DFT results

We ran r2SCAN+rVV10 on rhombohedral SrSn₂As₂ (0001) with a hexagonal Mg (0001) overlayer and found that its work of separation is 0.538 J/m², its shortest distance across is 2.95 Å and its contact potential is 0.0929 eV.
We ran r2SCAN+rVV10 on Fm-3m NbN(100) on I4/m Nb5Se4(110) and found that its work of separation is 1.26 J/m², its shortest distance across is 2.14 Å and its contact potential is -0.579 eV.
We ran r2SCAN+U shifted to the HSE06 gap on MnP₂O₆ in C2/c and found that its onset of direct absorption at 1 per μm is 6.39 eV, its calculated onset above band gap is 0.64 eV, its onset of direct absorption at 10 per μm is 8.31 eV, its direct absorption at 589 nm is 0.00 per μm and its efficiency of an ideal solar cell 0.5 μm thick by direct absorption is 0.0 %.
When spinel Mn₂CoO₄ is calculated with r2SCAN+U and HSE06, the electronic permittivity is 4.88, the ionic permittivity is 6.11, the refractive index is 2.21, the birefringence is 0.295, the reflectance below the gap is 0.142 and the electronic polarisability is 10.3 Å³ per formula unit.
We ran r2SCAN meta-GGA on AlCaSiO₄F in C2/c (evaluated at temperature T = 300 K) and found that its median free path (heat carriers) is 18 nm, its median speed (heat carriers) is 4.1 km/s and its median lifetime (heat carriers) is 3.6 ps.
When Fe₃TiP₆O₂₄ in R3 is calculated with r2SCAN+U, the mean Bader charge (Fe) is 2.09 e, the mean Bader charge (Ti) is 2.53 e, the mean Bader charge (P) is 3.91 e and the mean Bader charge (O) is -1.34 e.
We ran r2SCAN meta-GGA on Sn₄Ni₂PtPd in P4mm and found that its density of states within about 0.4 eV of the Fermi level is 0.361 states/eV per atom and its energy of mixing from PdNiSn2 and PtNiSn2 in the P4mm structure is 0.367 meV/atom.
We ran HSE06 hybrid DFT on elpasolite BiAgCs₂Br₆ and found that its volume is 37.1 Å³ per atom.
We ran r2SCAN+rVV10 shifted to the HSE06 gap on Zr2AtBr5 in Amm2 and found that its onset of direct absorption at 10 per μm is 1.26 eV and its efficiency of an ideal solar cell 0.5 μm thick by direct absorption is 20.9 %.
We ran r2SCAN+rVV10 on Rb₄OBr₂ in I4/mmm and found that its nearest neighbours (Rb–O) is 2.66 Å and its nearest neighbours (Rb–Br) is 3.48 Å.
When Ga₃AuNi₄ in P4/mmm is calculated with r2SCAN meta-GGA, the width of hyperbolic range is 0.00 eV and the mean interband ε2 from 800 to 2500 nm is 33.
When MnZn₃S₄ in P3m1 is calculated with r2SCAN meta-GGA (remark: without LO-TO splitting), the highest zone-center phonon is 341 cm⁻¹.
When a-GeSiSeS (atomic ratio Ge:Si:Se:S = 30:10:11.4:48.6) is calculated with r2SCAN+D3 (remark: a learned potential made the glass), the formation energy is -0.340 eV/atom.
We ran r2SCAN+rVV10 on C₆H₆N₂O in P2₁/c and found that its volume is 8.9 Å³ per atom. Measurements on it find a volume of 9.88 Å³/atom (293 K, diffraction).
When NiIrCu2 in P4mm is calculated with r2SCAN meta-GGA, the absorption of a small sphere in water (400 to 700 nm) is 14 μm²/μm³ and the absorption of a small sphere in water (700 to 1350 nm) is 2.7 μm²/μm³.
When HgAgCl₄ in P2₁/c is calculated with r2SCAN+rVV10, the electron mass (along b) is 1.2 m_e and the electron mass (along c) is 1.6 m_e.